Calculations on MgGeN$_2$ (magnesium germanium nitride) (#8) with DFT-r2SCAN yield a splitting of the top two valence bands of 0.67 eV. With DFT-r2SCAN, we obtain for Sc4As3 (I-43d) a bulk modulus B of 91 GPa. Calculations on Hf1 S1 Se3 Sn1 (#156) with PET-OMat-S+D3(BJ) (machine-learned potential) yield a bulk modulus B of 39 GPa. Calculations on YCuTeS (P21/c) with r2SCAN+rVV10 yield a calculated band-gap energy of 0.7 eV. With DFT-r2SCAN, we obtain for Al8 Cu4 Zr1 (#139) an absorption cross section per particle volume (C$_{abs}$/V) for a small sphere immersed in water, 400 to 700 nm of 9.7 μm²/μm³ and an absorption cross section per particle volume (C$_{abs}$/V) for a small sphere immersed in water, 700 to 1350 nm of 3.7 μm²/μm³. Calculations on Ir4PtGa5 (P4/mmm) with DFT-r2SCAN yield a mean atomic volume of 14 Å^3/atom. Calculations on ordered Al$_{0.25}$Sc$_{0.5}$In$_{0.25}$N (#10) with DFT-PBEsol yield a Voigt–Reuss–Hill shear modulus of 129.6 GPa, an aggregate Young's modulus Y (VRH) of 323.1 GPa, a polycrystalline Poisson's ratio ν (Hill average) of 0.246, a polycrystalline longitudinal sound velocity of 8.377 km/s and a polycrystalline transverse sound velocity of 4.859 km/s. With DFT-HSE06, we obtain for In on Ga's site next to interstitial O in beta-Ga2O3 (C2/m) a metastable (0/-1) charge transition level above the VBM of 3.18 eV, a metastable (0/-1) charge transition level below the CBM of 1.01 eV, a metastable (-1/-2) charge transition level above the VBM of 2.97 eV and a metastable (-1/-2) charge transition level below the CBM of 1.22 eV. Calculations on ordered GaAs$_{0.5}$P$_{0.5}$ (#115) with DFT-HSE06 yield a calculated fundamental gap including SOC of 1.77 eV. In experiments on GaAs0.5P0.5 (alloy, F-43m), the band gap is 2.0 eV (300 K). Calculations on F7 K2 W1 (#15) with r2SCAN+U shifted to the HSE06 gap yield a refractive index (589 nm, 7° from c) of 1.48, a refractive index at 589 nm for light polarized along b of 1.52 and a n (λ = 589 nm, E nearly ⊥ bc) of 1.54. With HSE06+SOC, we obtain for electrons in the conduction band of Al2 C1 Te1 (#122) a (PF/τ)_max (300 K) of 2.4 ×10¹⁰ W/(m K² s), a (PF/τ)_max (600 K) of 8.8 ×10¹⁰ W/(m K² s) and a (PF/τ)_max (900 K) of 20 ×10¹⁰ W/(m K² s). Calculations on the (210) surface of LaAg2Cd8In (I41/amd) (slab: large) with DFT-r2SCAN yield a meta-GGA (r2SCAN) adsorption energy for *H of -0.16 eV. Calculations on Bi2 Mg2 Zn1 (#72) with r2SCAN+rVV10 yield a √⟨u_a²⟩ of Mg at 298 K of 0.148 Å, an rms displacement of Mg along the b axis at 298 K of 0.160 Å, a Mg c-axis RMS displacement at 298 K of 0.142 Å, a √⟨u_a²⟩ of Zn at 298 K of 0.132 Å, an rms displacement of Zn along the b axis at 298 K of 0.157 Å and a Zn c-axis RMS displacement at 298 K of 0.148 Å. Calculations on Ba1 Cr1 H6 Ru1 (#9) with DFT-HSE06 yield an average altermagnetic spin splitting (HSE06) of 0.122 eV. With DFT-r2SCAN, we obtain for C3 N2 Ti8 (#12) an avg. Bader charge (Ti) of 1.28 e, an avg. Bader charge (C) of -2.13 e and an avg. Bader charge (N) of -1.91 e. With DFT-HSE06, we obtain for Co1 Ir2 Ni1 (#12) a lowest optical-branch frequency at the BZ center (negative for an imaginary mode) of 117.9 cm^-1. Calculations on cubic RbBr(100) on top of cubic SrO(100) with r2SCAN+rVV10 yield a separation work of 0.255 J/m^2, a closest atomic contact across the interface of 3.33 Å and an interface dipole potential step ΔV of -0.267 eV. With r2SCAN+rVV10, we obtain for Bi1 Sb1 Te2 (#156) a DOS at the Fermi level of 0.006 per eV per atom. With DFT-r2SCAN, we obtain for Mg3 Sn1 Zn8 (#156) an avg. Bader charge (Mg) of 1.56 e, an avg. Bader charge (Zn) of -0.55 e and an avg. Bader charge (Sn) of -0.31 e. With DFT-r2SCAN, we obtain for Sc4 Se5 Y1 (#71) (remark: metallic, and in good metals electrons carry most of the heat) a B/G of 2.01, a longitudinal elastic wave velocity (v$_l$) of 5.26 km/s, a S-wave velocity V$_S$ of 2.87 km/s, an average sound velocity of 3.20 km/s, a Debye temperature (Θ$_D$) of 345 K and a glass limit of κ$_{lat}$ of 0.80 W m-1 K-1. Calculations on Ru3Ni (Pmm2) with r2SCAN+rVV10 yield a DOS near E$_F$ (about ±0.2 eV) of 0.959 states/eV per atom, an average Fermi velocity of 3.720 10⁵ m/s, a polarization-averaged intraband plasma energy of 6.042 eV and a (ρλ)_avg over directions of 6.340 10⁻¹⁶ Ω m². With DFT-PBEsol, we obtain for AlB2-type titanium diboride a DOS near E$_F$ (about ±0.4 eV) of 0.139 states/eV per atom, an unscreened plasma energy in the basal plane of 3.694 eV, a (ρλ)_avg over directions of 22.94 10⁻¹⁶ Ω m², a basal-plane ρλ of 21.07 10⁻¹⁶ Ω m² and a ρ$_{0λ}$ along c of 27.87 10⁻¹⁶ Ω m². With DFT-r2SCAN, we obtain for MgHf5Rh6 (Immm) an electronic density of states N(E$_F$) with SO coupling of 0.60 per eV per atom and an atomization energy per atom with SOC of 6.18 eV/atom. Calculations on Zn2Ti3O8 (P21/c) with DD-RSH-CAM with spin-orbit coupling yield a calculated DD-RSH-CAM E$_g$(min. direct) − E$_g$(fundamental) of 0.03 eV.